| formula | symmetry | system | theory | remark | result | experimental value |
|---|---|---|---|---|---|---|
| Ca2Zn4GeSi3 | P-4m2 | - | r²SCAN | - | orbital-resolved DOS at E$_{F}$ for Ca 3d (eV⁻¹ per Ca atom) 0.11; orbital-resolved DOS at E$_{F}$ for Zn 3d (eV⁻¹ per Zn atom) 0.011; orbital-resolved DOS at E$_{F}$ for Ge 4s (eV⁻¹ per Ge atom) 0.059; orbital-resolved DOS at E$_{F}$ for Ge 4p (eV⁻¹ per Ge atom) 0.28; orbital-resolved DOS at E$_{F}$ for Si 3p (eV⁻¹ per Si atom) 0.26 | - |
| Y$_{11}$Cu$_{4}$In$_{9}$ | Cmmm, No. 65 | - | r²SCAN | - | minimum yttrium–copper bond distance d$_{min}$ 2.85 Å; minimum copper–indium bond distance d$_{min}$ 2.99 Å; minimum yttrium–indium bond distance d$_{min}$ 3.17 Å | - |
| Mn$_{2}$CoIn | F$\bar{4}$3m, No. 216 | -1.5% biaxial strain in the (111) plane, other dimensions held | r²SCAN | not the ground state | minimum optical phonon frequency ω$_{min}$ at the Γ point (imaginary modes negative) 151.1 cm^-1 | - |
| Sc$_{3}$AlN$_{4}$ | I4/mmm, No. 139 | at 5 GPa | PBEsol | - | minimum optical phonon frequency ω$_{min}$ at the Γ point (imaginary modes negative) 139.0 cm^-1 | - |
| Ce$_{3}$Al | P6$_{3}$/mmc, No. 194 | - | r2SCAN+D4 | - | formation energy per atom -0.20 eV per atom | formation enthalpy = -110 kJ/mol (at 300 K, by direct isoperibol calorimetry) |
| Ag2FeI4 | I-42m | - | r2SCAN+U+rVV10 | - | average QTAIM atomic volume of Ag 25.2 Å³; average QTAIM atomic volume of Fe 16.1 Å³; average QTAIM atomic volume of I 45.8 Å³ | - |
| Li$_{2}$CrCl$_{4}$ | C2/m, No. 12 | - | r2SCAN with spin–orbit coupling | - | Cr orbital magnetic moment (spin quantization axis along [−0.53 0 1]) -0.027 Bohr magnetons | - |
| Ca$_{2}$YBiO$_{6}$ | R$\bar{3}$, No. 148 | - | HSE06 | - | calculated E$_{g}$^dir 4.20 eV; calculated SOC-corrected band gap 3.98 eV; calculated minimum direct band gap with spin-orbit coupling 4.23 eV | - |
| Li$_{2}$SiSO$_{6}$ | R3, No. 146 | - | PBEsol | - | bulk modulus K 115 GPa | - |
| B-type Er$_{2}$SiO$_{5}$ | - | - | r²SCAN | - | isochoric specific heat capacity (298 K) 0.325 J/(g K) | - |
| MgAu$_{5}$Ge | P4/mmm, No. 123 | - | r²SCAN | - | g(E$_{F}$) 0.34 per eV per atom | - |
| Au$_{7}$Ge | Fm$\bar{3}$m, No. 225 | - | MS-B86bl | - | V/N 17.2 Å³ per atom | - |
| LiCa4Al3N6 | Im-3m | - | HSE06 | - | minimum optical phonon frequency ω$_{min}$ at the Γ point (imaginary modes negative) -142.2 cm^-1 | - |
| ReP$_{3}$ | Pnma, No. 62 | p-type carriers | r2SCAN with spin–orbit coupling | The undoped crystal's own electrons and holes change the coefficient by 10 μV/K or more up to 10¹⁸ per cm³ at 300 K, up to 10²⁰ at 600 K and up to 10²⁰ at 900 K, and the second set's often at heavier doping and lower temperature too. Those values, of which some even have their sign reversed, hang on the gap, and on giving electrons and holes the same relaxation time. r2SCAN usually makes a gap too narrow | maximum power factor per unit relaxation time (PF/τ) at 300 K 3.3 ×10¹⁰ W/(m K² s); maximum power factor per unit relaxation time (PF/τ) at 600 K 11 ×10¹⁰ W/(m K² s); maximum power factor per unit relaxation time (PF/τ) at 900 K 22 ×10¹⁰ W/(m K² s) | - |
| ZnZr$_{2}$Ti | P4/mmm, No. 123 | - | PBEsol | doubtful: it relaxed to a cell whose proportions differ from the given one's by over 8% | bulk resistivity × MFP, directional mean 10.76 10⁻¹⁶ Ω m²; product of resistivity and electron mean free path in the ab plane 8.911 10⁻¹⁶ Ω m²; out-of-plane (c-axis) ρλ product 18.38 10⁻¹⁶ Ω m²; Poisson's ratio (Voigt–Reuss–Hill average) 0.347; polycrystalline longitudinal elastic wave velocity v$_{l}$ 4.901 km/s; transverse sound velocity v$_{t}$ of the polycrystalline aggregate 2.372 km/s | - |
| Ti$_{2}$V$_{2}$ZnAlC$_{2}$ | Imm2, No. 44 | - | MACE-MPA-0 (machine-learned potential) | - | bulk modulus K 154 GPa | - |